In experiments on Mg2Si (Fm-3m), the volume is 21.22 Å³/atom (diffraction). antifluorite Mg2Si was studied in WC, where its average volume per atom equals 21.1 A^3/atom.